Crystal; Symmetry; Case; measured; Theory; Remark; Result
CoFeSb4O12; #65; -; -; r2SCAN+U; -; "electron density of states mass 0.28 m_e; effective density of conduction states at 300 K 3.8e+18 per cm³; distance to the next conduction band of its spin 2.07 eV; hole density of states mass 22 m_e; effective density of valence states at 300 K 2.5e+21 per cm³; distance to the next valence band of its spin 0.86 eV"
VAu2; #71; -; -; DFT (PBEsol); -; resistivity at 300 K 40 μΩ cm
rock-salt lead monotelluride; #225; -; highest zone-centre phonon 31.46 cm⁻¹ (rocksalt, 296 K, inelastic neutron scattering); DFT (r2SCAN); "too near zero to be told from an imaginary frequency; without LO-TO splitting"; highest zone-center phonon frequency 18 cm⁻¹
Hf2ZrSiC4; #156; P3m1 order with 20% unlike pairs; -; hybrid DFT (HSE06); -; volume 15 Å³ per atom
Ag3AsS4; P-43n; -; -; DFT (r2SCAN); -; mean electron effective mass 0.24 electron masses
C5H3BrO2; #14; -; -; r2SCAN + spin-orbit coupling; -; "valence spin splitting 0.00 meV; valence spin splitting coefficient α 0.00 eV Å; conduction spin splitting 0.00 meV; conduction spin splitting coefficient α 0.00 eV Å"
Sr2Rh2Sn; #15; -; -; DFT (r2SCAN); -; bulk modulus 67 GPa
HfZrGeC; #187; -; -; DFT (r2SCAN); -; "field gradient Vzz (Hf) 3.62 ×10²¹ V/m²; field gradient's asymmetry (Hf) 0.00; quadrupole coupling size (Hf) 295 MHz; highest NQR line (Hf) 63.2 MHz; field gradient Vzz (Zr) 1.06 ×10²¹ V/m²; field gradient's asymmetry (Zr) 0.00"
Sn3Ge12Pb; P3m1; +1% uniaxial strain along [11-20]; -; PET-OMat-S (machine-learned potential); -; volume 28 Å³ per atom
Sr3Sc(BO3)3; #148; -; -; DFT (r2SCAN); -; "mean Bader charge (Sr) 1.65 e; mean Bader charge (Sc) 2.15 e; mean Bader charge (B) 2.40 e; mean Bader charge (O) -1.59 e"
cubic indium monophosphide; #216; cadmium–magnesium complex (Cd_In–Mg_In); -; hybrid DFT (HSE06); -; "binding energy (positive if they attract) (Fermi level at mid-gap) -0.30 eV; binding energy (positive if they attract) (Fermi level at the conduction band's bottom) -0.30 eV"
Y4Ni3RuSi4; #115; -; -; DFT (r2SCAN); -; "log moment slope with log volume 1.14; hydrostatic bulk modulus 98.6 GPa"